fluorite-type CoSi2 (Fm-3m) (at 20 GPa) was studied in r2SCAN meta-GGA, where its average volume per atom equals 12 Å³/atom. Measurements on CoSi2 (Fm-3m) at ambient pressure find a volume of 12.87 Å³/atom (diffraction).